monoclinic Mg₂Te₃O₈ (C2/c), T = 600 K | DFT-r2SCAN | lattice thermal conductivity (a) 2.0 W/(m K) | lattice thermal conductivity (b) 1.5 W/(m K) | lattice thermal conductivity (c) 2.1 W/(m K)
monoclinic gadolinium metaborate (C2/c), T = 600 K | DFT-r2SCAN | lattice thermal conductivity (a) 3.6 W/(m K) | lattice thermal conductivity (b) 1.5 W/(m K) | lattice thermal conductivity (c) 1.4 W/(m K)
Ba4Ir3TaO12 (R-3m), at 300 K | DFT-r2SCAN | lattice thermal conductivity 4.6 W/(m K) | isotopically pure lattice thermal conductivity 4.6 W/(m K) | lattice thermal conductivity in 100 nm grains 3.5 W/(m K) | lattice thermal diffusivity 1.9 mm²/s | isochoric heat capacity 2.41 MJ/(m³ K) | heat capacity weighted anharmonic linewidth percent of frequency 1.4
rhombohedral gallium(II) sulfide (R3m), T = 300 K | r2SCAN+rVV10 | lattice thermal conductivity (a) 40 W/(m K) | lattice thermal conductivity (b) 40 W/(m K) | lattice thermal conductivity (c) 2.5 W/(m K); vs observed: GaS (P63/mmc): thermal conductivity 10 W/(m K) (single crystal, in the basal plane, 295 K, steady-state heat flow)
monoclinic BaMn₂FeSi₂O₉ (C2), T = 300 K | r2SCAN+U | lattice thermal conductivity 1.5 W/(m K) | isotopically pure lattice thermal conductivity 1.5 W/(m K) | lattice thermal conductivity in 100 nm grains 1.4 W/(m K) | lattice thermal diffusivity 0.62 mm²/s | isochoric heat capacity 2.37 MJ/(m³ K) | heat capacity weighted anharmonic linewidth percent of frequency 5.4
cubic Cs₂SrPuO₆ (Fm3̄m), T = 300 K | DFT-r2SCAN | lattice thermal conductivity 3.1 W/(m K) | isotopically pure lattice thermal conductivity 3.1 W/(m K) | lattice thermal conductivity in 100 nm grains 2.3 W/(m K) | lattice thermal diffusivity 1.6 mm²/s | isochoric heat capacity 1.95 MJ/(m³ K) | heat capacity weighted anharmonic linewidth percent of frequency 3.9
monoclinic LiBa₂B₅O₁₀ (P2₁/m), T = 600 K | DFT-r2SCAN | lattice thermal conductivity (a) 2.0 W/(m K) | lattice thermal conductivity (b) 0.93 W/(m K) | lattice thermal conductivity (c) 1.1 W/(m K)
monoclinic manganese(IV) selenite (P2₁/c), T = 300 K | r2SCAN+U | lattice thermal conductivity (a) 17 W/(m K) | lattice thermal conductivity (b) 7.3 W/(m K) | lattice thermal conductivity (c) 12 W/(m K)